Calculated properties

SrLaPt2As2 (P-3m1)
functional: DFT (r2SCAN)
DOS(EF) (with SOC): 0.24 per eV per atom

TaMo11Ir4 (Immm), close pair
functional: PET-OMat-S (machine-learned potential)
pair association energy (negative favors association): 0.062 eV

orthorhombic BaSrRhH₅ (Imm2, #44)
functional: DFT (r2SCAN)
Sr₂RhH₅–Ba₂RhH₅ mixing energy (I4mm endmembers as reference): 12.27 meV atom⁻¹

Heusler Pd₂TiSn (Fm3̄m, #225)
functional: DFT (r2SCAN)
theoretical density: 9.53 g/cc
energy relative to competing phases: 25 meV atom⁻¹
cohesive energy per atom: 4.64 eV per atom
total DOS at the Fermi energy: 0.57 per eV per atom

monoclinic Rb₈OsMo₇Sb₈O₄₈ (Cm, #8)
functional: HSEsol
volume: 14.8 Å3/atom

monoclinic Y₃O₃(OH)Se (C2, #5)
functional: optB86b-vdW
formation energy per atom: -3.05 eV per atom

HfSiO4 (I41/amd)
functional: DFT-PBEsol
G_Hill: 111.0 GPa
E_Hill: 287.8 GPa
elastic tensor component C11: 441.3 GPa
elastic tensor component C12: 73.41 GPa
elastic tensor component C13: 152.9 GPa
experiment: Young's modulus 297 GPa (powder, nanoindentation)

orthorhombic Hf₅C₄N (Immm, #71)
functional: DFT-PBEsol
volume: 12.1 Å3/atom

orthorhombic NpPu₂N₃ (Immm, #71)
functional: DFT (r2SCAN)
avg. Bader charge (Np): 1.87 e
avg. Bader charge (Pu): 1.65 e
avg. Bader charge (N): -1.73 e

rhombohedral Li₄Sc₃NpSe₈ (R3̄m, #166)
functional: hybrid DFT (HSE06)
calculated band gap: 1.44 eV

rhombohedral Ge₉C (R3m, #160), +1.6% uniaxial strain parallel to [0001]
functional: DFT (r2SCAN)
frequency of the lowest Γ-point optical mode (negative values denote imaginary frequencies): 51.33 cm-1

orthorhombic TaNbV₂Ni₂ (Amm2, #38)
functional: DFT (r2SCAN)
stiffness coefficient c44: 83.2 GPa
stiffness coefficient c55: 78.5 GPa
stiffness coefficient c66: 87.5 GPa

tetragonal NiIr₄ZnGa₂ (P4/mmm, #123)
functional: DFT (r2SCAN)
total magnetic moment per atom: 0.26 μB/atom

Sr2MgWO6 (I4/m), Mn on Mg's site
functional: r2SCAN with HSE06 band edges
remark: further charges may be stable
ZPL energy for hole capture by the +1 charge state: 2.70 eV
reorganization energy for hole capture by the q = +1 defect: 1.34 eV
mean phonon energy of the q → q + 1 hole-capture transition with q = +1: 76 meV
lower bound on the HR factor for hole capture at charge +1: 17.5
classical barrier ΔEb for non-radiative hole capture in the +1 charge state: 0.35 eV
luminescence band maximum for radiative capture of a hole by the defect with charge +1: 1.36 eV

ScHfCoCu (F-43m)
functional: DFT (r2SCAN)
μ0M: 0.089 T
P(EF): 10 %

tetragonal Mn₃Co (I4/mmm, #139)
functional: r2SCAN + spin-orbit coupling
anisotropy constant K: 0.64 MJ/m³
magneto-crystalline anisotropy energy E_MCA: 0.052 meV per magnetic atom
anisotropy field Ba: 1.5 T
magnetic hardness parameter κ: 0.82
upper limit of the energy product: 241 kJ/m³
spin-only saturation magnetization μ₀M_s: 1.10 T